Calculated properties

At the DFT (r2SCAN) level, Al2CuHf (P4/mmm, no. 123) shows an energy above the convex hull of 62 meV/atom, a cohesive energy (E_coh) of 4.75 eV atom⁻¹, a density of states at the Fermi level of 0.32 per eV per atom, an unrenormalised electronic heat capacity coefficient of 3.04 mJ/(mol K²), a mass density of 7.76 g/cm^3 and a ΔH_f (incl. SOC) of -0.388 eV atom⁻¹.

According to DFT (r2SCAN), AgCo2Zr2 (P4/mbm, no. 127) has an energy above the convex hull of 94 meV/atom, a cohesive energy (E_coh) of 4.90 eV atom⁻¹, a density of states at the Fermi level of 0.68 per eV per atom, an unrenormalised electronic heat capacity coefficient of 8.05 mJ/(mol K²) and a mass density of 8.13 g/cm^3.

At the DFT (r2SCAN) level, AgAsSe2 (P4mm, no. 99) shows an energy above the convex hull of 43 meV/atom, a cohesive energy (E_coh) of 2.81 eV atom⁻¹, a density of states at the Fermi level of 0.04 per eV per atom, an unrenormalised electronic heat capacity coefficient of 0.36 mJ/(mol K²) and a mass density of 6.25 g/cm^3.

According to DFT (r2SCAN), WTa3 (Cmmm, no. 65) has an energy above the convex hull of 39 meV/atom, a cohesive energy (E_coh) of 7.98 eV atom⁻¹, a density of states at the Fermi level of 0.98 per eV per atom, an unrenormalised electronic heat capacity coefficient of 9.28 mJ/(mol K²), a mass density of 17.32 g/cm^3 and a ΔH_f (incl. SOC) of -0.023 eV atom⁻¹.

At the r2SCAN+rVV10 level, In2SnBi (Pmmn) shows an energy above the convex hull of 33 meV/atom, a cohesive energy (E_coh) of 2.81 eV atom⁻¹, a density of states at the Fermi level of 0.41 per eV per atom, an unrenormalised electronic heat capacity coefficient of 3.88 mJ/(mol K²), a mass density of 8.29 g/cm^3 and a ΔH_f (incl. SOC) of 0.010 eV atom⁻¹.

At the DFT (r2SCAN) level, GaPd3Mg6 (Cmc21, no. 36) shows an energy above the convex hull of 62 meV/atom, a cohesive energy (E_coh) of 3.01 eV atom⁻¹, a density of states at the Fermi level of 0.29 per eV per atom, an unrenormalised electronic heat capacity coefficient of 6.8 mJ/(mol K²) and a mass density of 4.96 g/cm^3.

According to r2SCAN+rVV10, SrAgTe2Se4 (I-42m) has an energy above the convex hull of 87 meV/atom, a cohesive energy (E_coh) of 3.18 eV atom⁻¹, a density of states at the Fermi level of 0.28 per eV per atom, an unrenormalised electronic heat capacity coefficient of 5.36 mJ/(mol K²), a mass density of 5.95 g/cm^3 and a ΔH_f (incl. SOC) of -0.561 eV atom⁻¹.

According to DFT (r2SCAN), Al2Co2Ge (P-3m1, no. 164) has an energy above the convex hull of 122 meV/atom, a cohesive energy (E_coh) of 4.41 eV atom⁻¹, a density of states at the Fermi level of 0.59 per eV per atom, an unrenormalised electronic heat capacity coefficient of 6.95 mJ/(mol K²) and a mass density of 6.14 g/cm^3.

According to DFT (r2SCAN), Pd6Ni2Mn (C2/m, no. 12) has an energy above the convex hull of 41 meV/atom, a cohesive energy (E_coh) of 4.26 eV atom⁻¹, a density of states at the Fermi level of 0.55 per eV per atom, an unrenormalised electronic heat capacity coefficient of 11.61 mJ/(mol K²) and a mass density of 10.6 g/cm^3.

According to DFT (r2SCAN), Cd16K3 (P4/nnc, no. 126) has an energy above the convex hull of 0.0 meV/atom, a cohesive energy (E_coh) of 1.16 eV atom⁻¹, a density of states at the Fermi level of 0.36 per eV per atom, an unrenormalised electronic heat capacity coefficient of 16.0 mJ/(mol K²) and a mass density of 6.55 g/cm^3.

According to DFT (r2SCAN), YScGa2 (Amm2) has an energy above the convex hull of 31 meV/atom, a cohesive energy (E_coh) of 4.16 eV atom⁻¹, a density of states at the Fermi level of 0.61 per eV per atom, an unrenormalised electronic heat capacity coefficient of 5.76 mJ/(mol K²) and a mass density of 5.16 g/cm^3.

According to DFT (r2SCAN), ScZn2Al (Amm2) has an energy above the convex hull of 48 meV/atom, a cohesive energy (E_coh) of 3.00 eV atom⁻¹, a density of states at the Fermi level of 0.50 per eV per atom, an unrenormalised electronic heat capacity coefficient of 4.72 mJ/(mol K²) and a mass density of 5.13 g/cm^3.

According to r2SCAN+rVV10, InY5Se4 (I4/m, no. 87) has an energy above the convex hull of 0.0 meV/atom, a cohesive energy (E_coh) of 5.29 eV atom⁻¹, a density of states at the Fermi level of 0.32 per eV per atom, an unrenormalised electronic heat capacity coefficient of 7.6 mJ/(mol K²) and a mass density of 5.83 g/cm^3.

According to DFT (r2SCAN), Nb4BSe5 (C2/m, no. 12) has an energy above the convex hull of 33 meV/atom, a cohesive energy (E_coh) of 5.43 eV atom⁻¹, a density of states at the Fermi level of 0.21 per eV per atom, an unrenormalised electronic heat capacity coefficient of 4.9 mJ/(mol K²) and a mass density of 6.54 g/cm^3.

At the DFT (r2SCAN) level, ZrTa3Nb4 (P4/mmm) shows an energy above the convex hull of 58 meV/atom, a cohesive energy (E_coh) of 6.86 eV atom⁻¹, a density of states at the Fermi level of 1.53 per eV per atom, an unrenormalised electronic heat capacity coefficient of 28.80 mJ/(mol K²), a mass density of 11.25 g/cm^3 and a ΔH_f (incl. SOC) of 0.050 eV atom⁻¹.

According to DFT (r2SCAN), Cu2Bi2YO4Se2 (I4/mmm, no. 139) has an energy above the convex hull of 0.0 meV/atom, a cohesive energy (E_coh) of 4.53 eV atom⁻¹, a density of states at the Fermi level of 0.21 per eV per atom, an unrenormalised electronic heat capacity coefficient of 5.4 mJ/(mol K²), a mass density of 7.65 g/cm^3 and a ΔH_f (incl. SOC) of -1.461 eV atom⁻¹. In experiments on Cu2Bi2YO4Se2 (I4/mmm), the Sommerfeld coefficient is 3.6 mJ/(mol K²) (in a sample slightly short of selenium, at a low temperature, from the heat capacity, on a polycrystal).